Q: What does r²SCAN+U give for K2AgFeF6 [R-3]?
A: The total magnetic moment per atom is 0.0 μB/atom.

Task: estimate the DFT-PBEsol result for EuNi4Sb2 [R-3m, No. 166].
Answer: total magnetic moment per atom 1.0 μB/atom

Task: estimate the DFT-r2SCAN result for Hf24CrGe15 [Imm2, No. 44].
Answer: total magnetic moment per atom 0.1 μB/atom

Q: What does DFT (LDA) give for HfFe4Zr [F-43m] (on the lattice of HfFe4Pd)?
A: The total magnetic moment per atom is 0.4 μB/atom.

Task: estimate the r²SCAN+rVV10 result for AgAu6Zn2Al [P4mm, No. 99].
Answer: total magnetic moment per atom 0.0 μB/atom

Q: What does optB88-vdW give for Mn6NiBi2 [P-62m, No. 189] (remark: doubtful)?
A: The total magnetic moment per atom is 0.0 μB/atom.

Task: estimate the DFT-r2SCAN result for Ba2Mn3As2O2 [I4/mmm, No. 139].
Answer: total magnetic moment per atom 0.0 μB/atom

Q: What does DFT-r2SCAN give for ScHf4N4 [I4/m]?
A: The total magnetic moment per atom is 0.0 μB/atom.

Q: What does DFT-r2SCAN give for La6CuSn2 [P-62m]?
A: The total magnetic moment per atom is 0.2 μB/atom.

Q: What does DFT-r2SCAN give for PuS2 [P4/nmm]?
A: The total magnetic moment per atom is 0.0 μB/atom.

Task: estimate the r²SCAN+rVV10 result for Ba2As [R-3m] (remark: the magnetic order is undecided).
Answer: total magnetic moment per atom 0.3 μB/atom

In the lab, NaFeO2 (R-3m) shows a saturation moment per atom of 1.25 μB (in a saturating field, pulsed-field magnetization to 25 T).
Q: What does r²SCAN+U give for β-sodium ferrite (remark: in its own antiferromagnetic order)?
A: The total magnetic moment per atom is 0.0 μB/atom.

Task: estimate the r²SCAN+D4 result for C14H6N6Se [P-1, No. 2].
Answer: total magnetic moment per atom 0.0 μB/atom

Task: estimate the DFT-r2SCAN result for Am2SnS5 [Pbam, No. 55].
Answer: total magnetic moment per atom 1.5 μB/atom

Task: estimate the DFT-r2SCAN result for FePt6Cu2 [P4_2/mnm, No. 136].
Answer: total magnetic moment per atom 0.5 μB/atom

Q: What does r²SCANh give for LaSiBO5 [P3_1, No. 144]?
A: The total magnetic moment per atom is 0.0 μB/atom.

Q: What does DFT-r2SCAN give for Mn2TeSe2 [Immm, No. 71]?
A: The total magnetic moment per atom is 1.6 μB/atom.

Q: What does DFT-r2SCAN give for NaBi2IrO6 [P21/c]?
A: The total magnetic moment per atom is 0.0 μB/atom.

Task: estimate the r²SCAN+U result for beta′-molybdenum(VI) oxide.
Answer: total magnetic moment per atom 0.0 μB/atom

Task: estimate the DFT-r2SCAN result for TiNbO4 [I-4m2, No. 119] (+1% uniaxial deformation along [001]).
Answer: total magnetic moment per atom 0.1 μB/atom

In the lab, FeCuSb (P4/nmm) shows a saturation moment per atom of 0.5667 μB (polycrystal, 2 K, SQUID magnetometry).
Q: What does DFT-r2SCAN give for FeCuSb [R3m, No. 160]?
A: The total magnetic moment per atom is 0.0 μB/atom.

Q: What does DFT-r2SCAN give for Ba3MgTe4 [P21/m]?
A: The total magnetic moment per atom is 0.0 μB/atom.

Q: What does DFT-r2SCAN give for Cd2TeSe [R3m, No. 160]?
A: The total magnetic moment per atom is 0.0 μB/atom.

Task: estimate the r²SCAN+rVV10 result for La2Y2CBi2 [I4/mmm, No. 139].
Answer: total magnetic moment per atom 0.2 μB/atom